Thallium (Tl)
First ionisation energy: 589 kJ/mol

Lead (Pb)
First ionisation energy: 716 kJ/mol